Calculated properties

C2Hf3NbSn2 in P3m1 by r2SCAN (remark: metallic, and in good metals electrons carry most of the heat) -> bulk over shear modulus 1.75, longitudinal sound speed 5.00 km/s, transverse sound speed 2.84 km/s, mean sound speed 3.16 km/s, Debye temperature 367 K, minimum lattice thermal conductivity 0.90 W/(m K)
AlBiCo2Nb2 in I-42d by r2SCAN -> bulk over shear modulus 1.88, longitudinal sound speed 5.58 km/s, transverse sound speed 3.11 km/s, mean sound speed 3.46 km/s, Debye temperature 400 K, minimum lattice thermal conductivity 0.99 W/(m K)
Sc2RhSn in P4/mmm by r2SCAN (remark: metallic, and in good metals electrons carry most of the heat) -> bulk over shear modulus 2.87, longitudinal sound speed 4.66 km/s, transverse sound speed 2.27 km/s, mean sound speed 2.55 km/s, Debye temperature 282 K, minimum lattice thermal conductivity 0.70 W/(m K)
Nb3O8V in Cm by r2SCAN+U -> bulk over shear modulus 2.81, longitudinal sound speed 6.86 km/s, transverse sound speed 3.37 km/s, mean sound speed 3.78 km/s, Debye temperature 475 K, minimum lattice thermal conductivity 1.3 W/(m K)
C4H16Br3CeO4 in P-1 by r2SCAN+rVV10 -> bulk over shear modulus 2.63, longitudinal sound speed 2.89 km/s, transverse sound speed 1.45 km/s, mean sound speed 1.63 km/s, Debye temperature 213 K, minimum lattice thermal conductivity 0.62 W/(m K)
PdTe (palladium monotelluride) in R-3m by r2SCAN+rVV10 (remark: metallic, and in good metals electrons carry most of the heat) -> bulk over shear modulus 3.71, longitudinal sound speed 3.14 km/s, transverse sound speed 1.40 km/s, mean sound speed 1.58 km/s, Debye temperature 166 K, minimum lattice thermal conductivity 0.41 W/(m K); vs experiment: PdTe (NiAs-type hexagonal, P63/mmc): Debye temperature = 213 K (single crystal, calorimetric, low-temperature specific heat)
Sr4Pd2Ag5 in P2/m by r2SCAN (remark: metallic, and in good metals electrons carry most of the heat) -> bulk over shear modulus 2.63, longitudinal sound speed 3.20 km/s, transverse sound speed 1.61 km/s, mean sound speed 1.80 km/s, Debye temperature 181 K, minimum lattice thermal conductivity 0.41 W/(m K)
BaO6SnTe in P312 by r2SCAN -> bulk over shear modulus 2.27, longitudinal sound speed 5.18 km/s, transverse sound speed 2.73 km/s, mean sound speed 3.05 km/s, Debye temperature 361 K, minimum lattice thermal conductivity 0.93 W/(m K)
AlAu2Pd3 in Cmmm by r2SCAN (remark: metallic, and in good metals electrons carry most of the heat) -> bulk over shear modulus 4.07, longitudinal sound speed 4.10 km/s, transverse sound speed 1.76 km/s, mean sound speed 1.99 km/s, Debye temperature 238 K, minimum lattice thermal conductivity 0.68 W/(m K)
MnOSSr in Cmc2_1 by r2SCAN -> bulk over shear modulus 2.18, longitudinal sound speed 5.14 km/s, transverse sound speed 2.74 km/s, mean sound speed 3.06 km/s, Debye temperature 335 K, minimum lattice thermal conductivity 0.80 W/(m K)
C5NbTi5 in C2/m by r2SCAN (remark: metallic, and in good metals electrons carry most of the heat) -> bulk over shear modulus 1.41, longitudinal sound speed 9.34 km/s, transverse sound speed 5.64 km/s, mean sound speed 6.24 km/s, Debye temperature 828 K, minimum lattice thermal conductivity 2.3 W/(m K)
GdRu4Sn6 in I-42m by r2SCAN (remark: metallic, and in good metals electrons carry most of the heat) -> bulk over shear modulus 2.07, longitudinal sound speed 4.84 km/s, transverse sound speed 2.63 km/s, mean sound speed 2.93 km/s, Debye temperature 316 K, minimum lattice thermal conductivity 0.74 W/(m K)
AuSc6Zn5 in Cmmm by r2SCAN (remark: metallic, and in good metals electrons carry most of the heat) -> bulk over shear modulus 1.76, longitudinal sound speed 5.10 km/s, transverse sound speed 2.90 km/s, mean sound speed 3.22 km/s, Debye temperature 362 K, minimum lattice thermal conductivity 0.86 W/(m K)
MgPS2Se in C2/m by r2SCAN+rVV10 -> bulk over shear modulus 1.61, longitudinal sound speed 4.17 km/s, transverse sound speed 2.43 km/s, mean sound speed 2.70 km/s, Debye temperature 286 K, minimum lattice thermal conductivity 0.64 W/(m K)
Al9Fe2La in I4_1/amd by r2SCAN (remark: metallic, and in good metals electrons carry most of the heat) -> bulk over shear modulus 1.42, longitudinal sound speed 6.32 km/s, transverse sound speed 3.81 km/s, mean sound speed 4.21 km/s, Debye temperature 495 K, minimum lattice thermal conductivity 1.2 W/(m K)
F5FeGa in C2/m by r2SCAN+U -> bulk over shear modulus 1.34, longitudinal sound speed 4.97 km/s, transverse sound speed 3.04 km/s, mean sound speed 3.36 km/s, Debye temperature 430 K, minimum lattice thermal conductivity 1.1 W/(m K)
Ag3MgZn2 in P4/mmm by r2SCAN (remark: metallic, and in good metals electrons carry most of the heat) -> bulk over shear modulus 2.93, longitudinal sound speed 4.04 km/s, transverse sound speed 1.95 km/s, mean sound speed 2.20 km/s, Debye temperature 258 K, minimum lattice thermal conductivity 0.69 W/(m K)
AgC12N2H8Cl in C2 by r2SCAN+rVV10 -> bulk over shear modulus 2.78, longitudinal sound speed 3.49 km/s, transverse sound speed 1.72 km/s, mean sound speed 1.93 km/s, Debye temperature 264 K, minimum lattice thermal conductivity 0.81 W/(m K)
La2ScY9 in P4/mmm by r2SCAN (remark: metallic, and in good metals electrons carry most of the heat) -> bulk over shear modulus 1.53, longitudinal sound speed 3.89 km/s, transverse sound speed 2.30 km/s, mean sound speed 2.55 km/s, Debye temperature 235 K, minimum lattice thermal conductivity 0.45 W/(m K)
La3ZrAl8 in R3m by r2SCAN (remark: metallic, and in good metals electrons carry most of the heat) -> bulk over shear modulus 1.50, longitudinal sound speed 5.62 km/s, transverse sound speed 3.33 km/s, mean sound speed 3.69 km/s, Debye temperature 397 K, minimum lattice thermal conductivity 0.89 W/(m K)
Ga2MgRh4Sc in P4/mmm by r2SCAN (remark: metallic, and in good metals electrons carry most of the heat) -> bulk over shear modulus 2.00, longitudinal sound speed 5.74 km/s, transverse sound speed 3.14 km/s, mean sound speed 3.50 km/s, Debye temperature 430 K, minimum lattice thermal conductivity 1.1 W/(m K)
NaAu(CN3S2)2·3H2O in P-1 by r2SCAN+rVV10 -> bulk over shear modulus 2.80, longitudinal sound speed 3.15 km/s, transverse sound speed 1.55 km/s, mean sound speed 1.74 km/s, Debye temperature 220 K, minimum lattice thermal conductivity 0.63 W/(m K)
CuGdIn in P-62m by r2SCAN (remark: metallic, and in good metals electrons carry most of the heat) -> bulk over shear modulus 1.83, longitudinal sound speed 3.99 km/s, transverse sound speed 2.24 km/s, mean sound speed 2.50 km/s, Debye temperature 268 K, minimum lattice thermal conductivity 0.61 W/(m K)
CuNi2Rh in I4/mmm by r2SCAN (remark: metallic, and in good metals electrons carry most of the heat) -> bulk over shear modulus 2.43, longitudinal sound speed 5.70 km/s, transverse sound speed 2.93 km/s, mean sound speed 3.29 km/s, Debye temperature 431 K, minimum lattice thermal conductivity 1.2 W/(m K)
Bi2OSe2 in Cmc2_1 by r2SCAN+rVV10 -> bulk over shear modulus 2.20, longitudinal sound speed 3.03 km/s, transverse sound speed 1.61 km/s, mean sound speed 1.80 km/s, Debye temperature 185 K, minimum lattice thermal conductivity 0.41 W/(m K)
Al2Co3Ga2 in R-3m by r2SCAN (remark: metallic, and in good metals electrons carry most of the heat) -> bulk over shear modulus 1.69, longitudinal sound speed 5.94 km/s, transverse sound speed 3.41 km/s, mean sound speed 3.79 km/s, Debye temperature 482 K, minimum lattice thermal conductivity 1.3 W/(m K)
Ca4N2S in Cmcm by r2SCAN -> bulk over shear modulus 1.73, longitudinal sound speed 6.77 km/s, transverse sound speed 3.87 km/s, mean sound speed 4.30 km/s, Debye temperature 480 K, minimum lattice thermal conductivity 1.1 W/(m K)
Hf4N5Nb in I4/m by r2SCAN (remark: metallic, and in good metals electrons carry most of the heat) -> bulk over shear modulus 1.78, longitudinal sound speed 6.28 km/s, transverse sound speed 3.55 km/s, mean sound speed 3.95 km/s, Debye temperature 522 K, minimum lattice thermal conductivity 1.5 W/(m K)
AlCo7La12 in R-3 by r2SCAN (remark: metallic, and in good metals electrons carry most of the heat) -> bulk over shear modulus 2.51, longitudinal sound speed 2.59 km/s, transverse sound speed 1.32 km/s, mean sound speed 1.48 km/s, Debye temperature 146 K, minimum lattice thermal conductivity 0.32 W/(m K)
AuIn3Rh4 in P4/mmm by r2SCAN (remark: metallic, and in good metals electrons carry most of the heat) -> bulk over shear modulus 2.90, longitudinal sound speed 4.61 km/s, transverse sound speed 2.24 km/s, mean sound speed 2.52 km/s, Debye temperature 296 K, minimum lattice thermal conductivity 0.79 W/(m K)
F6NiZn in R-3 by r2SCAN+U -> bulk over shear modulus 1.31, longitudinal sound speed 4.65 km/s, transverse sound speed 2.86 km/s, mean sound speed 3.16 km/s, Debye temperature 422 K, minimum lattice thermal conductivity 1.2 W/(m K)
IrLaNiPSn in P4/nmm by r2SCAN (remark: metallic, and in good metals electrons carry most of the heat) -> bulk over shear modulus 1.69, longitudinal sound speed 5.09 km/s, transverse sound speed 2.93 km/s, mean sound speed 3.25 km/s, Debye temperature 370 K, minimum lattice thermal conductivity 0.89 W/(m K)